compound, space group, case, observed, functional, remark, cell length b [Å], volume change [%]
C14H8N2, "P21, No. 4", at 3 GPa, "C14H8N2 (P21): a = 3.78, b = 11.368, c = 12.089 Å (single crystal, 173 K, single-crystal diffraction, on the paper's own axes)", r2SCAN+D3(BJ), doubtful: two programs disagree under rVV10, 11.26, -13.49